We ran r²SCAN on BiScO3 (C2/m, #12) and found that its Bi 6s electron count per atom (filled states) is 1.7, its occupied Bi 6s band centre relative to the VBM is -8.40 eV, its Bi 6p electron count per atom (filled states) is 1.4, its occupied Bi 6p band centre relative to the VBM is -3.74 eV, its Sc 3d electron count per atom (filled states) is 1.2 and its occupied Sc 3d band centre relative to the VBM is -3.09 eV.
When Sc2PdPt9 (P4/mmm, #123) is calculated with r²SCAN, the reflectance at 450 nm is 58 %, the reflectance at 550 nm is 61 %, the reflectance at 633 nm is 57 % and the reflectance at 650 nm is 58 %.
We ran optB88-vdW on a neutral C vacancy in Y2CS (R-3m) (28-atom cell) and found that its calculated ε(lowest unoccupied) − ε(highest occupied) is 0.000 eV.
Experimentally, SnS (orthorhombic, Pnma) has a band gap of 1.08 eV. We ran HSE06 on TlI-type SnS and found that its calculated VBM–CBM gap is 0.63 eV.
We ran rev-vdW-DF2 on FrRb2Ag3Bi2 (R-3m, #166) and found that its average volume per atom is 35.6 A^3/atom.
We ran r²SCAN on Mg3RuZn8 (P3m1, #156) and found that its average volume of magnesium atoms by Bader partitioning is 6.2 Å3, its average volume of ruthenium atoms by Bader partitioning is 22.5 Å3 and its average volume of zinc atoms by Bader partitioning is 17.3 Å3.
We ran r²SCAN on Y4Ni4Ga (C2/m, #12) and found that its interband part of Im ε(ω) at a photon energy of 3 eV is 11 and its interband part of Im ε(ω) at a photon energy of 5 eV is 5.5.
When the (331) face of Ga8As7N (F-43m, #216) is calculated with r²SCAN, the surface energy σ is 0.78 J/m^2.
Measurements on SnO2 (Pbcn) find a band gap of 3.74 eV (film, optical transmission). When alpha-PbO2-type SnO2 (Pbcn, #60) is calculated with DD-r2SCANH with spin-orbit coupling, the calculated VBM–CBM gap is 4.20 eV.
When Hg4Te3Se (Pmn21, #31) is calculated with r2SCAN+SOC (remark: The undoped crystal's own electrons and holes change the coefficient by 10 μV/K or more up to 10¹⁹ per cm³ at 300 K, up to 10²⁰ at 600 K and up to 10²⁰ at 900 K, and the second set's often at heavier doping and lower temperature too. Those values, of which some even have their sign reversed, hang on the gap, and on giving electrons and holes the same relaxation time. r2SCAN usually makes a gap too narrow. HSE06 gives these bands no gap), the Seebeck coefficient at zero doping and T = 300 K is -76 μV/K, the Seebeck coefficient at zero doping and T = 600 K is -71 μV/K and the Seebeck coefficient at zero doping and T = 900 K is -65 μV/K.
We ran r²SCAN on K2Hg(SO4)2 (R-3m, #166) and found that its conduction-band density-of-states effective mass is 0.62 m_e, its conduction-band effective DOS at 300 K is 1.2e+19 cm^-3, its effective mass (holes) is 4.2 m_e, its hole DOS mass mdh is 8.0 m_e, its valence band effective density of states Nv at 300 K is 5.6e+20 cm^-3 and its energy separation between the two highest valence bands is 0.00 eV.
When inverse spinel MgFe2O4 (Imma, #74) is calculated with HSE06, the electronic part of the relative permittivity (εel) is 4.67.
When HfZr2Au6 (C2/m, #12) is calculated with r²SCAN, the C_abs/V of a small sphere in water (400–700 nm) is 14 μm²/μm³ and the C_abs/V of a small sphere in water (700–1350 nm) is 5.5 μm²/μm³.
When aluminum incorporated on the platinum sublattice in Ca3Pt6PdB2 (C2/m, #12) (1 in 18) is calculated with r²SCAN, the length of lattice vector a is 9.445 Å, the unit-cell edge length b is 5.525 Å, the lattice constant c is 8.198 Å, the mean distance between the dopant and its 2 nearest neighbours is 2.406 Å and the ΔV/V (per-atom volumes) is 0.108 %.
We ran r2SCAN+rVV10 on C5H9N3 (P21/c) and found that its effective mass mn* for electrons 17° away from [10−1] is 1.9 m_e, its effective mass mn* for electrons 15° away from [101] is 3.0 m_e and its b-axis electron effective mass is 5.3 m_e.
We ran r²SCAN on Ta8W (I4/mmm, #139) and found that its Drude plasma frequency in the a direction is 6.2 eV and its Drude plasma energy ħω_p in the c direction is 8.1 eV.
When La6Pd2PtN (P21/c, #14) is calculated with r²SCAN, the average volume of lanthanum atoms by Bader partitioning is 26.6 Å3, the average volume of palladium atoms by Bader partitioning is 33.9 Å3, the average volume of platinum atoms by Bader partitioning is 32.8 Å3 and the average volume of nitrogen atoms by Bader partitioning is 16.0 Å3.
We ran r²SCAN on Zr2Mn3Al (R-3m) (at 5 GPa) and found that its average volume per atom is 14.3 A^3/atom.
When CaB2S4 (Cccm, #66) is calculated with r²SCAN, the upper limit of the phonon spectrum is 801 cm-1, the average phonon frequency is 357 cm-1, the ΘD from the first moment of the phonon DOS is 684 K, the maximum phonon gap width Δω_max is 143 cm-1, the zero-point energy (ZPE) is 66.4 meV/atom and the specific heat at constant volume at 298 K is 0.702 J/g·K.
We ran r²SCAN on LiMgAlH6 (P321, #150) (at 300 K) and found that its median free path of the heat carriers is 55 nm, its median group velocity of heat-carrying phonons is 4.5 km s⁻¹ and its median relaxation time of heat-carrying phonons is 11 ps.
We ran r²SCAN on C40 NbSi2 (P6222, #180) (remark: without LO-TO splitting) and found that its top zone-centre optical mode is 397 cm-1.
We ran r²SCAN on MgTi4N5 (I4/m) and found that its modulus of rigidity is 204 GPa and its modulus of elasticity is 490 GPa.
When Tl2MgSnO6 (R3, #146) is calculated with r²SCAN, the conduction-band density-of-states effective mass is 0.21 m_e, the conduction-band effective DOS at 300 K is 2.4e+18 cm^-3, the CB1–CB2 separation is 2.51 eV, the effective mass (holes) is 3.2 m_e, the hole DOS mass mdh is 6.1 m_e and the valence band effective density of states Nv at 300 K is 3.7e+20 cm^-3.
When Nb2MoO6 (P2/c, #13) is calculated with r2SCAN+U, the specific heat at constant volume at 298 K is 0.451 J/g·K.
We ran r²SCAN on MgAu5Ga (P4/mmm, #123) and found that its reflectance at 450 nm is 57 %, its reflectance at 550 nm is 78 %, its reflectance at 633 nm is 82 % and its reflectance at 650 nm is 82 %.
We ran BEEF-vdW on Li2HfP2 (P-3m1, #164) and found that its elastic stiffness coefficient c33 is 122.3 GPa, its elastic stiffness coefficient c44 is 43.88 GPa, its isotropic Poisson ratio (VRH) is 0.242, its speed of sound (longitudinal, polycrystalline) is 5.134 km s⁻¹, its shear sound speed (polycrystalline) is 2.994 km s⁻¹ and its Debye temperature from elastic constants is 387.4 K.
In experiments on TaS2 (hexagonal), the formation enthalpy is -354 kJ/mol, or -1.223 eV/atom (298 K). When 6R-TaS2 is calculated with HSE06+D3(BJ), the formation energy is -1.28 eV atom⁻¹.
When amorphous Ta0.79La0.14Al0.07O2.29 is calculated with r2SCAN+rVV10 (remark: a learned potential made the glass), the dens. is 7.10 g/cc.
When MgMn4O8 (Pc) is calculated with HSE06, the calculated direct band gap is 2.28 eV.
We ran r2SCAN+U on RbBa2PuO6 (P21/c, #14) and found that its Pu spin moment magnitude (with SOC) is 1.14 μB and its total spin moment (SOC included) is 0.97 μB per formula unit.
We ran r2SCAN+U+rVV10 on K2CoBr2Cl4 (C2/m, #12) and found that its K 3p electron count per atom (filled states) is 6.0, its occupied K 3p band center relative to the Fermi level is -11.94 eV, its Co 3d electron count per atom (filled states) is 7.2, its occupied Co 3d band center relative to the Fermi level is -3.71 eV, its Br 4p electron count per atom (filled states) is 5.4 and its occupied Br 4p band center relative to the Fermi level is -1.51 eV.
We ran PBEsol on B4P3Sb (Amm2) and found that its minimum optical phonon frequency ω_min at the Γ point (imaginary modes negative) is 128.2 cm-1, its lattice thermal conductivity at 300 K, averaged over x, y and z is 162.8 W/m·K and its mean phonon thermal conductivity κph at 300 K, excluding phonon-isotope scattering is 185.2 W/m·K.